The measured electron affinity of gallium is 0.30 eV.

The electron affinity of the germanium atom is 1.23 eV.

The electron affinity of the arsenic atom is 0.80 eV.

In the gas phase, selenium has an electron affinity of 2.02 eV as a free atom.

The electron affinity of bromine is 3.36 eV.

The electron affinity of krypton is not positive, as its atom forms no stable anion.

The element rubidium has an electron affinity of 0.49 eV.

The measured electron affinity of strontium is 0.052 eV.

The measured electron affinity of yttrium is 0.31 eV.

In the gas phase, zirconium has an electron affinity of 0.43 eV as a free atom.